Simulation summary

Calculations on Au7P10I (space group P-62m, no. 189) with r2SCAN yield a B/G ratio of 2.19, a longitudinal wave speed cL of 4.23 km s⁻¹, a transverse sound velocity of 2.25 km s⁻¹, an average speed of sound of 2.52 km s⁻¹, a T_Debye of 272 K and a minimum lattice contribution to the thermal conductivity of 0.64 W/m-K. Calculations on Fe4MnHf5 (space group P4/mmm, no. 123) with MACE-MPA-0 (machine-learned potential) (remark: without LO-TO splitting) yield a highest phonon wavenumber at q = 0 (without LO–TO splitting) of 258 cm-1. In the lab, LaScO3 (Pnma) shows a band gap of 6.0 eV (onset of optical conductivity). In the lab, LaScO3 (perovskite, Pnma) shows a density of 5.786 g/cm³ (from unit-cell volume). With PBE0, we obtain for LaScO3 (space group R3c) a calculated minimum direct band gap of 6.72 eV, a calculated Eg (with SOC) of 6.70 eV, a calculated density of 5.78 g/cm^3 and a decomposition energy (negative if stable) of 23 meV atom⁻¹. With r2SCAN+rVV10, we obtain for RbAu3SnSi2Te6 (space group P3) a bulk modulus B0 of 24 GPa. Calculations on TiGeRuO6 (space group C222_1, no. 20) with r2SCAN (remark: the magnetic order is undecided) yield a net spin moment of 0.0 Bohr magnetons per atom. Calculations on VTl3NaCl6 (space group R-3m, no. 166) with r2SCAN+U+rVV10 yield a magnitude of the spin contribution to the vanadium magnetic moment in the presence of SOC of 2.49 Bohr magnetons. With r2SCAN+rVV10, we obtain for the V2AlC(0001)/Ba2SnO4(001) interface (remark: this method failed a lab check: work of separation) an ideal work of separation (W_sep) of 1.74 J/m2. With r2SCAN, we obtain for amorphous hafnium lanthanum oxynitride (La/(Hf+La) = 0.17, N/(N+O) = 0.31) (remark: a learned potential made the glass) a static dielectric constant of 23.710.